[DFT (r2SCAN)] SrSnB2S6 (space group R-3): static dielectric constant = 14.3
[CHGNet 0.3.0 (machine-learned potential)] SrGa4O7 (space group C2/c), -0.75% uniaxial strain along [010]: volume = 14.7 Å3/atom; vs experimental value: unstrained SrGa4O7 (C2/c): volume 14.11 Å³/atom (diffraction)
[DFT (r2SCAN)] La2Si3 (space group Cmcm): elastic stiffness constant C44 = 34.7 GPa, elastic stiffness constant C55 = 67.1 GPa, elastic stiffness constant C66 = 50.9 GPa
[r2SCAN+rVV10] La4RhSe2S (space group P2/m): absorption cross section per unit volume of a small sphere in water from 400 to 700 nm = 15 μm²/μm³, absorption cross section per unit volume of a small sphere in water from 700 to 1350 nm = 12 μm²/μm³
[r2SCAN+rVV10] Rb2Ag2ThSe4 (space group C2/m): E above hull = 0.0 meV/atom, atomisation energy per atom = 4.10 eV/atom, density ρ = 6.04 g cm⁻³, formation energy per atom including spin-orbit coupling = -1.306 eV/atom
[r2SCAN+SOC] Tl2SrBe2F8 (space group C2): hole-band spin splitting = 4 meV, spin-orbit-induced spin splitting in the conduction band = 130 meV
[DFT (r2SCAN)] MgFe2 (space group P6_3/mmc): bulk elastic modulus = 96 GPa
[r2SCAN+rVV10] Rb2NpSbTe4 (space group P2/m): mean atoms-in-molecules (AIM) charge on Rb = 0.77 e, mean atoms-in-molecules (AIM) charge on Np = 1.67 e, mean atoms-in-molecules (AIM) charge on Sb = 0.75 e, mean atoms-in-molecules (AIM) charge on Te = -0.99 e
[r2SCAN with HSE06 band edges] CaAu2O4 (space group I4_1/a), substitutional Li impurity at the Ca site (LiCa), in equilibrium with the phases into which the crystal would decompose (remark: further charges may be stable): E_form (E_F at midgap) = 1.99 eV
[DFT (r2SCAN)] Rb3GdSb2O6 (space group P-3m1): magnetisation μ_0M = 0.33 T
[optPBE-vdW] Ga2SeS (space group P63mc): hole conductivity effective mass (directional harmonic mean) = 0.364 mₑ
[DFT (r2SCAN)] Co6AgCu (space group C2/m): density of states within about 0.2 eV of the Fermi energy = 0.769 states/eV per atom, spin polarization near the Fermi level = -69.27 %, largest local spin magnetic moment μ_spin = 1.982 Bohr magnetons
[hybrid DFT (HSE06)] (2 1 0)-oriented InAl3P4 surface (space group P-43m), top layer a half-occupied layer of Al, then P, Al (out of InAl) and P, from the bulk band edges: E_vac − E_VBM = 6.39 eV
[hybrid DFT (HSE06)] Ca3Ga3Si2TaO14 (space group P321): theoretical largest energy gap near the Fermi level = 5.863 eV, theoretical HOMO-LUMO energy gap ΔE_HL = 5.863 eV
[r2SCAN+SOC] In3Bi3Se8 (space group R-3m), substitutional Te impurity at the Bi site (TeBi), 1 in 6 (remark: doubtful: it includes the strain energy of another functional's geometry): ΔE_sub = 1.29 eV
[optB88-vdW] TiAu4Zn3 (space group P4/mmm): density of states within about 0.4 eV of the Fermi energy = 0.496 states/eV per atom